Simulation summary

[DFT-r2SCAN] C14 Laves phase Re₂Y: Im ε_inter at ħω = 0.5 eV = 69, Im ε_inter at ħω = 0.75 eV = 72, Im ε_inter at ħω = 1 eV = 49, Im ε_inter at ħω = 1.25 eV = 49, Im ε_inter at ħω = 1.5 eV = 39, Im ε_inter at ħω = 2 eV = 26
[DFT-r2SCAN] Pt3Si in C2/m: ω_max = 411 cm-1, first moment of the normalized phonon density of states = 161 cm-1, equivalent Debye temperature for the first phonon frequency moment = 309 K, maximum phonon gap = 99 cm-1, zero-point energy = 30.0 meV atom⁻¹, heat capacity per unit mass at constant volume and 298 K = 0.152 J/g·K
[r²SCAN+rVV10] C₂H₅N₃NaO₄PS in P-1, #2: atomic volume = 11.1 Å³/atom; vs measured: volume = 12.25 Å³/atom (diffraction)
[DFT-r2SCAN] ZrMnCuS₄ in Imma, #74: root-mean-square displacement of zirconium atoms along a at 298 K = 0.099 angstrom, √⟨u_b²⟩ of Zr at 298 K = 0.109 angstrom, rms vibrational amplitude of zirconium in the c direction at 298 K = 0.114 angstrom, root-mean-square displacement of sulfur atoms along a at 298 K = 0.098 angstrom, √⟨u_b²⟩ of S at 298 K = 0.097 angstrom, rms vibrational amplitude of sulfur in the c direction at 298 K = 0.105 angstrom
[DFT-PBEsol] Co₄FeMn₃ in P4/mmm, #123: current-weighted electron mean free path at room temperature = 19 nm, current spin polarization (majority spin positive) = 17 %
[DFT-r2SCAN] ordered TaW₀.₈Mo₀.₂ in P4/mmm, #123: 400–700 nm absorption cross section per volume of a sphere in water in the small-particle limit = 14 μm²/μm³, 700–1350 nm absorption cross section per volume of a sphere in water in the small-particle limit = 4.5 μm²/μm³
[r²SCAN+rVV10 with HSE06 band edges] SrCaSn(100) (Pnma) deposited on TlI(010) (Cmcm): VBO (SrCaSn relative to TlI) = 1.55 eV
[DFT-r2SCAN] SnPd₅La₁₂ in Immm, #71: average partial charge on lanthanum by Bader partitioning = 0.89 e, average partial charge on palladium by Bader partitioning = -1.73 e, average partial charge on tin by Bader partitioning = -2.02 e
[r²SCAN+rVV10] Cd₂CaSb₂ in P-3m1, #164: formation energy = -0.58 eV per atom
[DFT-r2SCAN] Pt₃Eu₂Si₅ in Ibam, #72, 151Eu Mössbauer effect: europium isomer shift referenced to EuF₃ = -8.2 mm/s, eQV_zz(Eu) = 7.55 mm/s, main component Vzz of the EFG tensor at Eu = 6.01 ×10²¹ V/m², ηQ(Eu) = 0.97
[DFT-r2SCAN] UCsO₃F in P2₁/m, #11: average self-force constant of Cs = 37 N/m, average self-force constant of U = 662 N/m, average self-force constant of O = 204 N/m, average self-force constant of F = 54 N/m
[r²SCAN+U shifted to the HSE06 gap] MnBiF₅ in C2/c, #15: long-wavelength limit of the optical refractive index n∞ = 1.72, electronic part of the relative permittivity (εel) = 2.97, n(589 nm) = 1.75, birefringence in the long-wavelength limit = 0.045, refractive-index anisotropy at 589 nm = 0.046, Abbe coefficient = 40